First-principles data

cubic SrVO3 (Pm-3m), u: 3.3, j: 0.41, kelvin: 600
functional: PBEsol+DMFT on the frontier bands at 600 K, paramagnetic
paramagnetic gap from DMFT on the frontier bands: 0.0 eV
mass enhancement from frontier-band DMFT: 1.57
linear specific heat coefficient γ per mole of formula units from dynamical mean-field theory applied to the frontier bands: 6.0 mJ/(mol K²)
long-time local moment m<sub>z</sub> (frontier-band DMFT, PM phase): 0.3 μ_B
instantaneous local moment √⟨m_z²⟩ from DMFT for the frontier bands: 1.01 μ_B
experimental value: SrVO3 (Pm-3m): Sommerfeld coefficient 8.2 mJ/(mol K²) (from about 0.5 to 20 K, by heat-pulse calorimetry, on a polycrystal)